Niobium (Nb) has a first ionization energy of 6.76 eV.

The measured first ionization energy of molybdenum (Mo) is 7.09 eV.

For technetium (Tc), the first ionization energy is 7.12 eV.

The measured first ionization energy of ruthenium (Ru) is 7.36 eV.

The measured first ionization energy of rhodium (Rh) is 7.46 eV.

Palladium (Pd) has a first ionization energy of 8.34 eV.

In the gas phase, silver (Ag) has a first ionization energy of 7.58 eV as a free atom.

Tables give the first ionization energy of cadmium (Cd) as 8.99 eV.

The first ionization energy of the indium (In) atom is 5.79 eV.

The element tin (Sn) has a first ionization energy of 7.34 eV.